Calculated properties

PBEsol+SOC predicts that CuIrBa2 (space group R3m) has a resistivity at 300 K (a) of 44 μΩ cm and a resistivity at 300 K (c) of 18 μΩ cm.

In experiments on Hf (P63/mmc), the resistivity is 32 μΩ cm (hexagonal, single crystal, in the basal plane, 273 K) and the resistivity is 32.7 μΩ cm (hexagonal, single crystal, along c, 273 K). r²SCAN gives hcp Hf a resistivity at 300 K (a) of 29 μΩ cm and a resistivity at 300 K (c) of 27 μΩ cm.

r²SCAN gives Pd15P2 (space group R-3) a resistivity at 300 K (a) of 19 μΩ cm and a resistivity at 300 K (c) of 20 μΩ cm.

PBEsol+SOC predicts that BiZrSc (space group P4/nmm) has a resistivity at 300 K (a) of 39 μΩ cm and a resistivity at 300 K (c) of 140 μΩ cm.

Measurements on Sn4As3 (R-3m) find a resistivity of 34 μΩ cm (single crystal, in the basal plane, 300 K, four-probe). r²SCAN gives Sn4As3 (space group R-3m) a resistivity at 300 K (a) of 19 μΩ cm and a resistivity at 300 K (c) of 41 μΩ cm.

r²SCAN predicts that Ni2LiP2 (space group I4/mmm) has a resistivity at 300 K (a) of 22 μΩ cm and a resistivity at 300 K (c) of 19 μΩ cm.